At the r2SCAN level, LaYPS (space group I41md) shows a cell volume per atom of 24.4 Å³ per atom.
According to PBE, B1 YAs has a cell volume per atom of 24.7 Å³ per atom. Experimentally, it has a volume of 24.21 Å³/atom (diffraction).
According to PW91, intermetallic WTa3 (space group #123) has a cell volume per atom of 17.7 Å³ per atom.
According to r2SCAN, the barium copper arsenide Ba2CuAs (space group #166) has a cell volume per atom of 38.2 Å³ per atom.
According to r²SCAN+rVV10, intermetallic Zr2NbTc3 (space group #164) has a cell volume per atom of 16.9 Å³ per atom.
According to r2SCAN, the beryllium oxide BeO (space group #136) has a cell volume per atom of 7.1 Å³ per atom. When BeO (P42/mnm) is measured, the volume is 6.97 Å³/atom (diffraction).
At the PBEsol level, the lanthanum lutetium oxide LaLuO3 (space group #12) (under uniaxial strain of +2% in the [100] direction) shows a cell volume per atom of 14.5 Å³ per atom.
At the PBEsol level, α-TiAu shows a cell volume per atom of 16.4 Å³ per atom. As measured, TiAu (Pm-3m) has a volume of 17.23 Å³/atom (diffraction).